DFT results

r2SCAN meta-GGA run on HgIr₂O₆ [C2/m, no. 12] finished: Néel temperature = 305 K, T_MF = 545 K, Weiss temperature θ_W = 111 K, magnon bandwidth W = 352 meV, highest magnon speed = 52 km s⁻¹, slowest spin-wave velocity v_sw = 16 km s⁻¹
r2SCAN meta-GGA run on MAX-phase Ti₂GaC, spin-orbit: if heavy finished: minimum over directions of the phonon-limited resistivity ρ at room temperature (r2SCAN, with SOC correction if any) = 10.79 μΩ cm, maximum-to-minimum directional resistivity ratio from r2SCAN with any spin-orbit coupling correction = 4.91, phonon-limited electrical resistivity at 77 K from the Ziman formula = 1.55 μΩ cm, temperature coefficient of the phonon-limited resistivity at room temperature (r2SCAN, with any spin-orbit correction) = 0.419 % per K, r2SCAN Drude scattering time τ of electrons at room temperature, including any SOC correction = 22.3 fs, plasma energy ħω_p calculated with r2SCAN, including any SOC shift = 3.87 eV
HSE06 hybrid DFT run on Ba3Sc(CO3)F7 [Cmcm], F on O's site, site 8g at 0.1 0.59 0.25 (remark: further charges may be stable) finished: (1+/1−) charge transition level above the VBM = 4.01 eV, (1+/1−) charge transition level below the CBM = 3.13 eV
r2SCAN meta-GGA run on Al impurity on the Si site at the interface between C54-phase TiSi₂(010) and Si(001), at a coverage of 1.35 × 10¹⁴ atoms cm⁻² (remark: an idealized interface; this method failed its lab check) finished: Φ_Bn = 0.33 eV, hole Schottky barrier height = 0.45 eV
r²SCAN+rVV10 run on Y3BiSe2 [P-3m1] finished: 4d-projected electron count per Y site in the occupied bands = 2.1, 6s-projected electron count per Bi site in the occupied bands = 1.6, mean energy of the filled bismuth 6s states measured from the Fermi level = -11.45 eV, 6p-projected electron count per Bi site in the occupied bands = 3.8, mean energy of the filled bismuth 6p states measured from the Fermi level = -2.84 eV, 4p-projected electron count per Se site in the occupied bands = 4.6
r²SCAN+U run on MnSc₆O₁₂ [R-3, no. 148] finished: G-modulus = 91.6 GPa, modulus of elasticity = 237 GPa, lateral contraction ratio ν = 0.29, density = 4.12 g/cm³, modulus of hydrostatic compression = 189 GPa, universal anisotropy index A^U = 0.11
HSE06 hybrid DFT run on La₃RhSe₂ [I4/mmm, no. 139] finished: bulk modulus B_0 = 65 GPa
r²SCAN+rVV10 run on tetragonal Ca₂ZnN₂(001)/hexagonal CdSe(10-10) finished: work of separation = 0.844 J/m2, closest atomic contact across the interface = 2.19 Å, interface dipole potential = -2.63 eV
rSCAN run on Sn₄Ge₁₁Si [P3m1, no. 156], neutral vacancy on the tin sublattice (site 4 of 4), 48-atom simulation cell, with respect to the elemental phases (remark: doubtful: it includes the strain energy of another functional's geometry) finished: ΔE_f = -0.26 eV
r²SCAN+U run on Ra₂UF₈ [C2/m, no. 12] finished: energy above hull (E_hull) = 0.0 meV/atom, density = 7.64 g/cm³
DFT (PBEsol) run on gamma-MnSe (remark: not the ground state) finished: atomic volume = 24.8 Å³/atom [experimental value: volume 24.70 Å³/atom (diffraction)]
r²SCAN+U shifted to the HSE06 gap run on MnZr₄(PO₄)₆ [R-3, no. 148] finished: refractive index in the long-wavelength limit = 1.68, ε_inf = 2.81, index of refraction at 589 nm = 1.70, zero-frequency electronic birefringence Δn(0) = 0.007, birefringence value (Δn) at λ = 589 nm = 0.007, Abbe number = 48
r2SCAN meta-GGA run on Pd3Au12Zn [P4/mmm] finished: Drude plasma frequency = 6.71 eV, root-mean-square Fermi velocity = 9.37 ×10⁵ m/s, electrical resistivity times electron MFP = 11.0 ×10⁻¹⁶ Ω m², minimum plasma frequency = 6.68 eV, maximum Drude plasma frequency = 6.72 eV, ρ × λ (best axis) = 10.9 ×10⁻¹⁶ Ω m²
r²SCAN+rVV10 run on cubic Cu(111)/tetragonal BaAl₂Te₄(100) finished: closest atomic contact across the interface = 2.54 Å, interface dipole potential = 0.807 eV
r2SCAN meta-GGA run on Zr₄AuC₂P [P-6m2, no. 187] finished: mean energy of the filled phosphorus 3p states measured from the Fermi level = -3.03 eV
Boltzmann equation in PBEsol run on Mg₂TiO₃ [P6₃/mmc, no. 194], temperature: 300 finished: PBEsol-BTE ⟨κ_lat⟩ at room temperature = 38.56 W m⁻¹ K⁻¹, lattice thermal conductivity along the least conductive direction at room temperature (BTE, PBEsol) = 25.62 W m⁻¹ K⁻¹, lattice thermal conductivity anisotropy κ_max/κ_min at room temperature (PBEsol, BTE) = 1.76, average phonon linewidth-to-frequency ratio at room temperature from the Boltzmann transport equation with PBEsol = 0.39 %, κ_C/(κ_P + κ_C) at room temperature (PBEsol phonon BTE) = 0.97 %